We ran HSE06 hybrid DFT on I1 Mg1 O6 Tl1 (P312, trigonal) and found that its computed band gap is 1.91 eV. We ran r2SCAN meta-GGA on Cl1 O4 Pb1 Re1 (Pmn21, orthorhombic) and found that its Frohlich coupling strength for holes is 9.11 and its average longitudinal optical (LO) phonon energy is 24 meV. When β-GeS2 (P21/c, monoclinic) is calculated with r2SCAN+rVV10 with HSE06 band edges (remark: only lower bounds), the Fermi-level limit for hole doping measured upward from the top of the valence band is 0.23 eV and the n-type doping limit below the CBM is -0.07 eV. When LiBaUSe3 (P21/m) is calculated with r2SCAN+rVV10, the V_zz at the Li nucleus is 0.04 ×10²¹ V/m², the (V_xx − V_yy)/V_zz at the Li site is 0.24, the absolute value of eQV_zz/h at the lithium nucleus is 0.042 MHz, the highest-frequency Li NQR line is 0.021 MHz, the V_zz at the Ba nucleus is 2.36 ×10²¹ V/m² and the (V_xx − V_yy)/V_zz at the Ba site is 0.54. We ran HSE06 hybrid DFT on Cs2AgFeCl6 double perovskite and found that its size of the largest magnetic moment inside any iron atomic sphere is 4.09 μB. Experimentally, it has an ordered moment of 3.5 μB (for Fe, 1.5 K, neutron powder diffraction). When the MoSi2N4/BiClTe vdW heterojunction is calculated with HSE06 with r2SCAN's spin-orbit shift, the computed band gap E_g of MoSi2N4 is 2.40 eV. We ran r2SCAN+rVV10 on a (001)-oriented ordered Mg0.75Zn0.25Te surface (I-42m, tetragonal) and found that its surface energy γ is 0.62 J/m^2. We ran HSE06 hybrid DFT on Bi2 Ge1 O5 (Cm, monoclinic) and found that its computed minimum direct band gap is 3.53 eV, its computed band gap in the presence of spin-orbit coupling is 2.68 eV and its computed E_g^dir (with SOC) is 3.04 eV. In experiments on Bi2 Ge1 O5 (orthorhombic, Cmc21), the optical gap is 3.35 eV (powder, nanostructure, from absorption edge near 370 nm, nanosheet microflowers, UV-vis diffuse reflectance). We ran r2SCAN+rVV10 on C8H21NO4S (P-1) and found that its occupation n_2p per C atom is 3.2, its carbon 2p band centre (filled states only, valence band top at zero) is -3.51 eV, its occupation n_1s per H atom is 0.7, its hydrogen 1s band centre (filled states only, valence band top at zero) is -4.68 eV, its occupation n_2p per O atom is 4.9 and its oxygen 2p band centre (filled states only, valence band top at zero) is -2.71 eV. We ran r2SCAN meta-GGA on Ba1 Cu1 Na2 O8 V2 (C2/c, monoclinic) and found that its 46 component of the elastic stiffness tensor in Voigt notation is 5.8 GPa. We ran r2SCAN+U and PBEsol+U on Ba2CrSnO6 (I4/mmm) and found that its maximum polar LO phonon wavenumber is 657 cm-1. We ran r2SCAN meta-GGA on Ca2Ge3O8 (C2/m) and found that its electron Fröhlich parameter α_e is 1.67, its electron-polaron binding energy E_b is 129 meV, its polaronic electron mass is 0.54 m₀ and its average longitudinal optical (LO) phonon energy is 76 meV. We ran r2SCAN meta-GGA on In1 La5 Pt2 (I4/mcm, tetragonal) and found that its hydrostatic bulk modulus is 48.1 GPa. When Al6 Cu1 (C2/m, monoclinic) is calculated with HSE06 hybrid DFT, the ΔH_f is -0.03 eV/atom. We ran r2SCAN meta-GGA on In7Te (Fm-3m) (remark: elastically unstable) and found that its ρ is 6.91 g/cc. When O1 Se4 Sn1 Sr3 (Pna21, orthorhombic) is calculated with r2SCAN meta-GGA, the ΔH_f is -1.87 eV/atom.